Values from experiment

- C14H14F2N2NiO10S2 (P-1, 45 atoms per cell, 150 K, diffraction): unit cell volume (experimental) 454.2 Å³, or 10.09 Å³ per atom
- La6UO12 (R-3, hexagonal axes, Z = 3, diffraction): unit cell volume (experimental) 947.3 Å³, or 16.62 Å³ per atom
- LaCu3Ru4O12 (Im-3, 40 atoms per cell, 295 K, powder X-ray diffraction): unit cell volume (experimental) 418 Å³, or 10.45 Å³ per atom
- CeO2 (Fm-3m, Z = 4, polycrystal, X-ray diffraction): unit cell volume (experimental) 158.2 Å³, or 13.18 Å³ per atom